Simulation summary

formula, symmetry, system, theory, remark, result, expt.
Ce3 La6 N10, "Cm, #8", -, r2SCAN meta-GGA, -, net magnetization 0.00 μB per atom, -
calcium-ferrite-type CaCr₂O₄, -, -, r2SCAN+U, -, mean onsite force constant of the calcium atoms 164 N/m; mean onsite force constant of the chromium atoms 351 N/m; mean onsite force constant of the oxygen atoms 221 N/m, -
Cd2 Ge1 P4 Sn1, "I-4, #82", -, HSE06 hybrid DFT, -, theoretical smallest direct gap 1.41 eV, -
Al1 Ca2 Pt4 Si3, "P-4m2, #115", -, r2SCAN meta-GGA, -, electronic density of states N(EF) with SO coupling 0.53 per eV per atom; cohesive energy including spin-orbit coupling 5.27 eV per atom, -
As2 O5 Zr1, "P-1, #2", -, r2SCAN+rVV10, -, atomic volume 13.2 Å³ per atom, -
Br1 Cl1 Cr2 S2, "Pmm2, #25", -, r2SCAN+rVV10, -, in-plane electron mass 0.42 m_e; electron DOS effective mass 3.8 m_e; effective density of states in the conduction band at 300 K 1.9e+20 per cm³; CB1–CB2 separation within the CBM spin channel 0.02 eV; absolute energy difference between the majority- and minority-spin conduction band edges 1.01 eV; mh* 0.98 m_e, -
C₇H₈N₂O₂, "Cc, #9", -, HSE06 hybrid DFT, -, theoretical bandgap 2.71 eV, "optical gap = 2.49 eV (powder, diffuse reflectance)"
Na2CuF4, P21/c, -, r2SCAN meta-GGA, -, mean phonon frequency ⟨ω⟩ for Na atoms 200 1/cm; mean phonon frequency ⟨ω⟩ for Cu atoms 215 1/cm; mean phonon frequency ⟨ω⟩ for F atoms 274 1/cm, -
As2 Sb2 Ti3 Zr1, "P3m1, #156", -, r2SCAN meta-GGA, -, CIE 1976 lightness 75; colour parameter a* 2; b* (CIELAB color) 0.00; CIELAB chroma C* 2, -
C1 Hf3 N2, "I4/mmm, #139", -, DFT (PBEsol), -, compression modulus 279 GPa, -
Ca1 Ga1 Sc1, "P4/nmm, #129", -, r2SCAN meta-GGA, -, total solar absorptance of an opaque surface 52 %; visible light transmittance of a 10 nm film 29 %; width of the hyperbolic frequency range 0.00 eV; ⟨ε2^inter⟩ (800–2500 nm) 21, -
Al5 La2 Ni3, "Cmc2₁, #36", -, r2SCAN meta-GGA, -, La 5d PDOS at EF (states/eV/La atom) 0.77; La 4f PDOS at EF (states/eV/La atom) 0.11; Ni 3d PDOS at EF (states/eV/Ni atom) 0.47; Al 3p PDOS at EF (states/eV/Al atom) 0.51, -
Ba3 Co1 O9 Sb2, "P-3m1, #164", -, HSE06 hybrid DFT, -, theoretical bandgap 1.46 eV, -
"Cd₀.₁₂₅Mg₀.₈₇₅S₀.₆₂₅Se₀.₃₇₅/InAs₀.₅₆₂₅P₀.₄₃₇₅, coherently strained to (110)-oriented InP", -, -, HSE06 + spin-orbit coupling, -, valence band discontinuity ΔEv (positive if higher in the first layer) -1.76 eV; theoretical band gap Eg of the first layer 3.33 eV; theoretical band gap Eg of the second layer 0.791 eV, -
"Hg₀.₃₁₂₅Mg₀.₆₈₇₅Se₀.₉₃₇₅Te₀.₀₆₂₅/Hg₀.₁₈₇₅Cd₀.₈₁₂₅Se, coherently strained to (001)-oriented GaSb", -, -, HSE06 + spin-orbit coupling, -, conduction band discontinuity ΔEc (positive if higher in the second layer) -0.523 eV; valence band discontinuity ΔEv (positive if higher in the first layer) -0.224 eV; theoretical band gap Eg of the first layer 1.782 eV; theoretical band gap Eg of the second layer 1.035 eV, -
Br6 K1 Pb2 Tl1, "R3, #146", -, r2SCAN+rVV10, -, average electron effective mass 0.91 m_e, -
Mo1 Pd6 Pt2, "C2/m, #12", -, r2SCAN meta-GGA, -, C46 0.9 GPa, -
glassy 38.9Nb₂O₅–52.8TiO₂–8.3ZnO (mol%), -, -, r2SCAN with HSE06's shift, a learned potential made the glass, theoretical optical band gap (Tauc) 4.089 eV; n(633 nm) 2.257, -
Mg14NiMnO16, Pmmm, -, r2SCAN+U and HSE06, -, highest infrared-active longitudinal optical mode frequency 709 1/cm, -
Nb2FePdSn2, I-42d, holes, HSE06 + spin-orbit coupling, -, thermoelectric power at 900 K and a carrier density of 1e+18 cm⁻³ 40 μV K⁻¹; thermoelectric power at 900 K and a carrier density of 1e+19 cm⁻³ 484 μV K⁻¹; thermoelectric power at 900 K and a carrier density of 1e+20 cm⁻³ 372 μV K⁻¹; thermoelectric power at 900 K and a carrier density of 1e+21 cm⁻³ 184 μV K⁻¹, -
CuTe2, P-3m1, -, r2SCAN+rVV10, -, exfoliation energy (E_exf) 56.6 meV/Å²; exfoliation energy E_exf 259 meV/atom; E_exf (unrelaxed layer) 75.1 meV/Å²; monolayer density of states at the Fermi level 1.25 per eV per atom; monolayer work function 5.14 eV, -
Cl1 Er1 H2 O2, "P2₁/m, #11", n-type carriers, r2SCAN + spin-orbit coupling, -, thermoelectric power at 300 K and a carrier density of 1e+18 cm⁻³ -499 μV K⁻¹; thermoelectric power at 300 K and a carrier density of 1e+19 cm⁻³ -303 μV K⁻¹; thermoelectric power at 300 K and a carrier density of 1e+20 cm⁻³ -129 μV K⁻¹; thermoelectric power at 300 K and a carrier density of 1e+21 cm⁻³ -40 μV K⁻¹, -
O5 Ta1 V1, "Pnma, #62", -, the RPA on a reaction (on r2SCAN's orbitals), -, RPA-calculated mean Li half-cell voltage on discharge to 0.05 V 1.24 V, -
Ga1 Se8 Ti2 V2, "Imm2, #44", -, r2SCAN meta-GGA, -, mean atoms-in-molecules (AIM) basin volume for Ga 15.0 Å^3; mean atoms-in-molecules (AIM) basin volume for Ti 9.9 Å^3; mean atoms-in-molecules (AIM) basin volume for V 10.8 Å^3; mean atoms-in-molecules (AIM) basin volume for Se 28.4 Å^3, -